Computed values

As measured, In2Se3 (P61) has a volume of 28.22 Å³/atom (diffraction). γ-indium(III) selenide (P6$_1$, hexagonal) was studied in r2SCAN+rVV10, where its volume equals 28.9 Å³/atom. Within the bands' velocities (r2SCAN, with PBEsol's spin-orbit correction), LiMgIrIn (F$\bar{4}$3m, cubic) (spin-orbit: if heavy) is found to have a plasma energy in r2SCAN of 6.35 eV.